Simulation summary

crystal	symmetry	system	method	remark	result	expt.
triclinic Ca₂MgTl₄Al₂	P1̄	67% unlike-species pairs, P1̄ ordering	BEEF-vdW	-	DOS within ~0.4 eV of EF 0.408 states/eV per atom	-
monoclinic BaBi(CO₃)₂	C2/c	-	DFT-HSE06	-	computed band gap 0.00 eV	-
HfO2	-	Ag migration by the interstitial mechanism, monoclinic, charge +2, unpaired electrons: 1	RPA+ on HSE06's orbitals	The program warned of lost_moment; this method missed its lab check	hopping barrier within the (1 0 0) plane 3.00 eV	-
La2ScRh4As3	P-4m2	-	DFT-r2SCAN	-	La 5d orbital occupancy per atom 2.1; occupied La 5d band center relative to the Fermi level -2.78 eV; La 4f orbital occupancy per atom 0.2; occupied La 4f band center relative to the Fermi level -1.95 eV; Sc 3d orbital occupancy per atom 1.8; occupied Sc 3d band center relative to the Fermi level -2.54 eV	-
hexagonal Sc₃Hf₃MnTe₂	P6̄2m	-	DFT-r2SCAN	-	ρ 8.28 g/cc	-
tetragonal Zr₂Pd₃Cu	P4mm	-	DFT-r2SCAN	-	enthalpy of formation -0.67 eV/atom	-
orthorhombic BaAg₂MnS₄	I222	sheared by +2.25% between the [001] and [100] axes	OFR2	-	DOS within ~0.2 eV of EF 0.367 states/eV per atom; spin polarization ratio near the Fermi energy 83.40 %; highest spin moment of any atom 2.995 Bohr magnetons	-
orthorhombic FeBr₂	Pnnm	-	HSE06+D3	-	magnetic moment 0.00 Bohr magnetons per atom	FeBr2 (P-3m1): saturation moment per atom 1.416 μB (in a saturating field, 4.2 K, magnetization above the metamagnetic transition at 3.15 T)
C8H12ClN3O	P-1	-	r2SCAN+rVV10	-	N 2p orbital occupancy per atom 4.0; VBM-referenced center of mass of the occupied N 2p partial DOS -5.93 eV; Cl 3p orbital occupancy per atom 5.7; VBM-referenced center of mass of the occupied Cl 3p partial DOS -1.32 eV	-
monoclinic Cs₂Sr₃Cl₈	C2/m	-	DFT-r2SCAN	-	r2SCAN band gap without spin-orbit coupling 5.88 eV	-
Cd2Hg2ZnSe5	R3m	-1.2% biaxial strain in the (10-10) plane	DFT-PBEsol	without LO-TO splitting	maximum zone-center phonon frequency (no LO-TO splitting) 220 cm-1	-
rhombohedral TlPbZrNbO₆	R3m	-	DFT-HSE06	-	magnetic moment 0.00 Bohr magnetons per atom	-